Computed values

chalcopyrite CuGaSe2, +2.25% biaxial strain in (110), no Poisson relaxation
functional: HSE
calculated Eg: 1.20 eV
expt.: unstrained CuGaSe2 (I-42d): band gap 1.68 eV (bulk)

BaCa2MoN4 (No. 61)
functional: r²SCAN
hole eff. mass (c direction): 5.7 m₀
effective mass of holes in the b direction: 7.0 m₀
a-axis hole effective mass: 7.5 m₀

NbWO2Cl4 (No. 8)
functional: r²SCAN
polarization-dependent reflectance difference (633 nm): 12 points

Cs2NbI2Br4 (No. 139)
functional: r2SCAN+rVV10 shifted to the HSE06 gap
ordinary refractive index at 589 nm: 2.01
RI at 589 nm (along c): 2.00

Ti2V2GeSi (No. 99)
functional: GGA-PBEsol
volume per atom: 14.4 A^3/atom

LaNi3Cu2 (Cmmm)
functional: r²SCAN
width of the hyperbolic region: 0.00 eV
average interband contribution to Im(ε) in the 800–2500 nm range: 45

VCuGaAl (Pmmm)
functional: r²SCAN
average Bader volume per V atom: 12.0 Å3
average Bader volume per Cu atom: 15.1 Å3
average Bader volume per Ga atom: 16.4 Å3
average Bader volume per Al atom: 9.8 Å3

CuBe2GaSe4 (No. 121)
functional: r²SCAN
mean force-constant self-term for Cu: 79 N/m
mean force-constant self-term for Be: 105 N/m
mean force-constant self-term for Ga: 170 N/m
mean force-constant self-term for Se: 159 N/m

Nb14WAu (No. 65)
functional: r²SCAN
average Bader volume per Nb atom: 17.2 Å3
average Bader volume per W atom: 20.8 Å3
average Bader volume per Au atom: 22.5 Å3

Tb4IrAg (No. 216), gap: HSE06, wavelength: 193, period: 40, width: 12, height: 150
functional: r2SCAN, with independent particles
film n at 193 nm: 1.27
optical constant k of the film at 193 nm: 1.69

Au8In2Sb (No. 2)
functional: r²SCAN
ρλ along the worst axis: 20.7 ×10⁻¹⁶ Ω m²

NiRe2O8 (No. 12)
functional: r2SCAN+U+rVV10 shifted to the HSE06 gap
long-wavelength limit of the optical refractive index n∞: 2.04
high-frequency dielectric constant: 4.18
refractive index at 589 nm: 2.10
optical birefringence (λ → ∞): 0.021
optical birefringence at 589 nm: 0.025
Abbe no.: 25

Cd2(SO4)(OH)2 (No. 15), O monovacancy (VO), site (0.18, 0.13, 0.8), multiplicity 8, Wyckoff letter f
functional: DD-RSH-CAM
remark: further charges may be stable
transition level (+2/0) above Ev: 3.88 eV
transition level (+2/0) below Ec: 3.04 eV

Ce3Ir2Cu2Si4 (No. 71)
functional: r²SCAN
zz component of the Cu electric-field-gradient tensor in its principal axis system: 5.74 ×10²¹ V/m²
absolute value of the nuclear quadrupole coupling constant of copper: 30.5 MHz
highest zero-field quadrupole resonance frequency of the Cu nuclei: 15.3 MHz

AgMgNiCl6 (No. 15)
functional: r2SCAN+U
zz component of the Ni electric-field-gradient tensor in its principal axis system: 2.77 ×10²¹ V/m²
Ni quadrupolar asymmetry parameter ηQ: 0.10
absolute value of the nuclear quadrupole coupling constant of nickel: 10.9 MHz
highest zero-field quadrupole resonance frequency of the Ni nuclei: 5.44 MHz

Li2MgTiO4 (C2)
functional: DD-r2SCANH
calculated Eg: 4.57 eV

ZrVSe4 (No. 12)
functional: HSE
calculated Eg: 0.00 eV

HfMn2Ga5 (No. 139)
functional: r²SCAN
bulk modulus: 99 GPa

LuSbO4 (No. 15)
functional: r2SCAN+D3(BJ)-ATM
directional harmonic mean hole mass ⟨1/mh*⟩⁻¹: 3.264 m₀

CoNi3 (No. 139)
functional: GAM
magnetic moment: 0.97 μ_B/atom
expt.: CoNi3 (alloy, Fm-3m): saturation moment per atom 0.9625 μB (magnetic induction)

KAuSe (No. 63), substitutional Ba on the K site (BaK), growth conditions most conducive to defect formation
functional: r2SCAN+rVV10 with HSE06 band edges
E_form at the VBM (q = +1): -0.11 eV
E_form at the VBM (q = -1): 4.47 eV

Zr6FeZn (No. 12)
functional: r²SCAN
maximum local spin magnetic moment μ_spin within a sphere: 1.21 μB

BiMnSe3 (No. 11), 300 K
functional: r2SCAN+rVV10
remark: metallic, and in good metals electrons carry most of the heat; the lattice part leaves out scattering by electrons, so may be too high
κL along a in a single 100 nm grain: 0.47 W/mK
b-axis κph within one 100 nm crystallite: 0.89 W/mK
phonon thermal conductivity in the c direction inside one 100 nm grain: 0.52 W/mK

Ba2La2CoTe2O12 (No. 148)
functional: r2SCAN+U
rms thermal displacement of Te atoms parallel to c at 298 K: 0.063 angstrom
298 K rms displacement ⟨u_⊥c²⟩^(1/2) of tellurium atoms: 0.056 angstrom
rms thermal displacement of O atoms parallel to c at 298 K: 0.096 angstrom
298 K rms displacement ⟨u_⊥c²⟩^(1/2) of oxygen atoms: 0.090 angstrom

Ag2Zn3F8 (No. 12), F monovacancy (VF), on the 8j site with fractional coordinates 0.1, 0.22, 0.19
functional: DD-RSH-CAM
transition level (+1/-1) above Ev: 5.36 eV
transition level (+1/-1) below Ec: 1.65 eV

Ca2Cr2O5 (No. 46)
functional: r2SCAN+U
elastic stiffness C44: 83.8 GPa
elastic stiffness C55: 49.1 GPa
elastic stiffness C66: 59.6 GPa

MgSO4 (Cmcm), Al on Mg's site
functional: r2SCAN with HSE06 band edges
remark: further charges may be stable
zero-phonon energy for hole capture at a centre of charge 0: 4.81 eV
lattice relaxation energy for hole capture by the 0 charge state: 3.26 eV
⟨ħω⟩ (h⁺ capture, initial q = 0): 66 meV
HR factor S, lower limit (h⁺ capture, charge state 0): 49.8
classical hole capture barrier (q = 0): 0.18 eV
emission peak energy for radiative hole capture in charge state 0: 1.55 eV

KScS2 (P-3m1)
functional: PET-MAD-S 1.6+D3(BJ) (machine-learned potential)
enthalpy of formation: -2.12 eV/atom

CaRuVO6 (No. 163)
functional: r²SCAN
site-averaged Ru spin moment (incl. induced contributions): 3 μB

coloradoite (HgTe)
functional: r2SCAN+rVV10
first moment of the normalized phonon density of states: 83 cm⁻¹
Debye temperature from the mean phonon frequency: 160 K
maximum phonon gap width Δω_max: 16 cm⁻¹
vibrational energy at 0 K: 15.5 meV/atom
mass-specific isochoric heat capacity at 298 K: 0.149 J/g·K
expt.: Debye temperature 148 K (zincblende, calorimetric, low-temperature limit)

Ti2Bi3Sb (No. 42)
functional: r²SCAN
logarithmic volume derivative of the magnetic moment: 5.46
modulus of hydrostatic compression: 75.1 GPa

SrAg2Sn2 (No. 129)
functional: r²SCAN
wavelength at the reflectance minimum: 510 nm
R at the reflectance dip: 32 %